Simulation summary

Within DFT (r2SCAN), B33 ZrNi in Cmcm, no. 63 is found to have an E_f of -0.46 eV atom⁻¹. Experiment gives it a formation enthalpy of -101 kJ/mol (by direct synthesis calorimetry).
the As impurity in Ti at T = 900 K was studied in DFT (r2SCAN), where its ΔG_seg (bulk → GB) equals -0.422 eV, its lowest site segregation energy ΔE_seg equals -0.420 eV and its excess volume per solute atom equals -5.699 Å³.
Within DFT (PBEsol), Pd7Li in Fm-3m, no. 225 (in the Pd7Ni lattice) is found to have a wavenumber of the lowest-lying optical phonon at the Brillouin zone centre (negative if imaginary) of 99.21 cm⁻¹.
Within r2SCAN+rVV10, an orthorhombic perovskite SrRuO3(100)/C-type Gd2O3(110) junction is found to have a minimum distance across the interface d_min of 2.18 Å and an interfacial dipole shift of 1.50 eV.
antifluorite magnesium plumbide was studied in optB88-vdW, where its E_f equals -0.12 eV atom⁻¹. As measured, Mg2Pb (Fm-3m) has a formation enthalpy of -52 kJ/mol, or -0.18 eV/atom (calcium fluoride structure).
Within r2SCAN+U, Sr2Ti2O5 in Cc, no. 9 is found to have a mean atoms-in-molecules (AIM) basin volume for Sr of 16.5 Å³, a mean atoms-in-molecules (AIM) basin volume for Ti of 9.7 Å³ and a mean atoms-in-molecules (AIM) basin volume for O of 15.0 Å³.
FeRu3O6 in Cmmm, no. 65 was studied in r2SCAN+U, where its 450 nm reflectance equals 26 %, its 550 nm reflectance equals 26 %, its 633 nm reflectance equals 38 % and its 650 nm reflectance equals 40 %.
Pd2TeSe6 in P-31m, no. 162 was studied in DFT (PBEsol), where its volume equals 20.8 Å3/atom.
LiCd2GaSe4 in I-4 was studied in DFT (PBEsol) (remark: without LO-TO splitting), where its top zone-centre optical mode equals 360 cm⁻¹.
Within hybrid DFT (HSE06), Fr2LiMoF6 in Fm-3m, no. 225 is found to have a highest Mo on-site moment magnitude within atom-centered spheres of 1.78 μB.
Within DFT (r2SCAN), MnPd6Pt5 in Cmmm is found to have an elastic stiffness C44 of 90.3 GPa, an elastic stiffness C55 of 88.7 GPa and an elastic stiffness C66 of 94.8 GPa.
Within DFT (r2SCAN), La12Ge6C in R-3, no. 148 is found to have a La–C nearest-neighbor distance of 2.60 Å and a La–Ge nearest-neighbor distance of 3.09 Å.
melt-quenched amorphous Si0.87Mg0.13O0.48N0.93 was studied in r2SCAN+rVV10 (remark: a learned potential made the glass), where its Cahill-Pohl minimum thermal conductivity at 300 K equals 1.5 W/m-K, its Cahill-Pohl minimum thermal conductivity at high temperature equals 2.1 W/m-K, its longitudinal acoustic velocity equals 8.81 km/s and its transverse sound velocity equals 5.05 km/s.
Ca3Cu4Zn2 in C2/m, no. 12 was studied in DFT (r2SCAN), where its colour parameter L* equals 86, its a* equals -1, its CIELAB b* (+ yellow, − blue) equals 6 and its C* (CIELAB color) equals 6.
Within PBEsol with ACBN0's U's, beta-gallium oxide (single point on the r2SCAN geometry) is found to have a theoretical bandgap of 5.40 eV. As measured, it has a band gap of 4.9 eV (bulk).
Na3Ge3TaSi2O14 in P1, no. 1 was studied in DFT (r2SCAN), where its density equals 4.37 g cm⁻³, its signed distance to the hull of all other phases (positive above) equals 39 meV atom⁻¹ and its cohesive energy (E_coh) equals 5.51 eV atom⁻¹.